Calculated properties

[GGA-PBE] In4Sb3As (P-43m): E_f = -0.14 eV per atom
[GGA-PBEsol] LiInS2 (Cmmm): E_f = -0.91 eV per atom
[r2SCAN meta-GGA] Hf₃Ti₅Ga₂Al₂ (P-3m1, No. 164): E_f = -0.40 eV per atom
[r²SCAN+U] LiCrTcO₄ (Imm2, No. 44): E_f = -2.13 eV per atom
[GGA-PBEsol] anti-CdI2-type Ti₂O: E_f = -1.91 eV per atom
[GGA-PBE] TiV₂Co₃Sb₃ (Imm2, No. 44): E_f = -0.32 eV per atom
[GGA-PBE] Sc₂BC₂ (I4/mmm, No. 139) (remark: doubtful: it includes the strain energy of another functional's geometry): E_f = -0.62 eV per atom
[DFT-LDA] SrCaCu₂Bi₄ (P4mm, No. 99): E_f = -0.41 eV per atom
[r2SCAN meta-GGA] MgB2C2 (Pnnm): E_f = -0.22 eV per atom
[r2SCAN meta-GGA] FeRuF₆ (R-3, No. 148): E_f = -2.22 eV per atom
[r2SCAN meta-GGA] rock-salt LaS (Fm-3m, No. 225): E_f = -2.44 eV per atom; vs observed: formation enthalpy = -455 kJ/mol (298 K, thermochemical tables)
[r2SCAN meta-GGA] RbPt2B2 (I4/mmm): E_f = -0.10 eV per atom
[r²SCAN+D4] Si₃BrCl₆ (R-3, No. 148): E_f = -1.00 eV per atom
[r2SCAN meta-GGA] TaNbN₂Cl₂ (Pmm2, No. 25): E_f = -1.37 eV per atom
[GGA-PBEsol] PaRh₂Cu (P4/mmm, No. 123): E_f = -0.70 eV per atom
[r2SCAN meta-GGA] Pt₂Cd₇Zn (R-3m, No. 166): E_f = -0.26 eV per atom
[r²SCAN+D4] Hg2RhSeF5 (Cm): E_f = -1.40 eV per atom
[HSE06 hybrid DFT] NaMgBO₃ (C2/c, No. 15): E_f = -2.49 eV per atom
[r²SCAN+U] NaCoF3 (P21/c): E_f = -2.63 eV per atom
[r²SCAN+rVV10] Na₄TlCl₅ (C2/m, No. 12): E_f = -1.93 eV per atom
[r²SCAN+U] Cs3VBr2Cl3 (Cmcm): E_f = -1.94 eV per atom
[r²SCAN+rVV10] PdSeS (Pca2₁, No. 29): E_f = -0.32 eV per atom
[GGA-PBE] LiBa₂Si₃ (Fmmm, No. 69): E_f = -0.44 eV per atom
[r2SCAN meta-GGA] ZrV2O6Cl2 (P-3m1): E_f = -2.61 eV per atom